{"formula": "monoclinic GaNa₃Se₃", "sg": "P2₁/c", "xc": "HSE", "calculated Eg [eV]": 3.23}
{"formula": "tetragonal Pb₃TlCa₄", "sg": "P4/mmm", "xc": "r²SCAN", "shear modulus G [GPa]": 16, "Young modulus [GPa]": 41}
{"formula": "zircon-type hafnium silicate", "case": "hafnium vacancy", "xc": "r²SCAN", "transition level ε(-2/0) measured from the VBM [eV]": 0.84}
{"formula": "orthorhombic magnesium selenate", "sg": "Cmcm", "case": "oxygen vacancy, Wyckoff position 8f (0, 0.24, 0.04), chemical potentials set by the host's decomposition products", "xc": "r2SCAN with HSE06 band edges", "remark": "further charges may be stable", "defect formation energy at the valence band maximum (q = +1) [eV]": -0.46, "defect formation energy at the valence band maximum (q = 0) [eV]": 0.47}
{"formula": "monoclinic C₃Cl₃N₃", "sg": "C2/c", "case": "at 8 GPa", "lab value": "C3Cl3N3 (Pmmn) at ambient pressure: volume = 21.63 Å³/atom (diffraction)", "xc": "r2SCAN+D3(BJ)", "atomic volume [Å³/atom]": 13.0}
{"formula": "orthorhombic PtFeZr₂", "sg": "Pmma", "case": "double counting: fixed, bands: pbesol, kelvin: 600", "xc": "PBEsol+DMFT at 600 K with a fixed double counting, paramagnetic", "Eg (DMFT, paramagnetic) [eV]": 0.0, "mass enhancement m*/m from DFT+DMFT": 1.57, "linear specific-heat coefficient γ (DMFT, per f.u.) [mJ/(mol K²)]": 21.8, "largest dynamically screened local magnetic moment along a single axis in the paramagnetic phase (DMFT) [Bohr magnetons]": 0.83, "largest instantaneous local magnetic moment along one axis from DMFT [Bohr magnetons]": 1.96}
{"formula": "tetragonal CdSr₂Ge₂OS₆", "sg": "P4̄2₁m", "case": "r2SCAN-optimized structure", "lab value": "band gap = 2.95 eV (tetragonal)", "xc": "B3LYP", "calculated Eg [eV]": 3.86}
{"formula": "monoclinic FeY₂", "sg": "C2/m", "xc": "r²SCAN", "electric field gradient Vzz at Fe [×10²¹ V/m²]": 2.13, "EFG asymmetry (Fe)": 0.86}
{"formula": "Pb(001) deposited on β-gallia-type Al₂O₃(100)", "lab value": "Pb on Al2O3 (α): work of adhesion = 0.19 J/m² ((0001) face, liquid metal, in Ar + H2, sessile drop contact angle)", "xc": "r2SCAN+rVV10", "remark": "this method failed a lab check: a work of adhesion's change between two substrates", "interfacial cleavage energy [J m⁻²]": 0.33, "work of adhesion (capped at twice the metal surface energy) [J m⁻²]": 0.33, "Young–Dupré contact angle [deg]": 107}
{"formula": "C16H11BrN2O3", "sg": "P-1", "xc": "r2SCAN+rVV10", "heat of formation [eV atom⁻¹]": -0.04}
{"formula": "trigonal Ti₁₂Cu₉Er₂O₃₆", "sg": "P3̄", "xc": "r2SCAN+U", "remark": "4f moments left out", "largest atomic magnetic moment [Bohr magnetons]": 0.69, "volume magnetization μ0M [T]": 0.00, "E(lowest non-FM order) − E(FM) [meV per magnetic atom]": -3}
{"formula": "monoclinic Pt₂Sr₃O₆", "sg": "C2/c", "case": "(010) surface, a half layer of Pt termination above PtO₄", "xc": "r²SCAN", "calculated surface band gap [eV]": 0.11}
{"formula": "triclinic C₂₀H₂₀CoN₆O₁₀", "sg": "P1̄", "xc": "r2SCAN+rVV10", "volume magnetization μ0M [T]": 0.066}
{"formula": "hexagonal AlCdCe₃S₇", "sg": "P6₃", "case": "temperature: 600 K", "xc": "r²SCAN", "upper cut-off frequency enclosing 50% of the integrated spectral thermal conductivity κ(ω) [cm^-1]": 33, "upper cut-off frequency enclosing 90% of the integrated spectral thermal conductivity κ(ω) [cm^-1]": 86}
{"formula": "trigonal VMo₃S₅Se₃", "sg": "P3m1", "case": "neutral selenium interstitial, 36-site supercell", "xc": "PBEsol+DMFT", "maximum PM-phase persistent d-shell moment [Bohr magnetons]": 0.494, "largest instantaneous d-electron local moment [Bohr magnetons]": 1.848}
{"formula": "tetragonal CuUAs₂", "sg": "P4/nmm", "case": "(100) surface, 3.9 Å thick layer", "xc": "GGA-PBEsol", "nearest-neighbor distance averaged over all atoms [Å]": 2.562, "film thickness (nucleus to nucleus) [Å]": 2.807, "shortest interatomic distance [Å]": 2.399}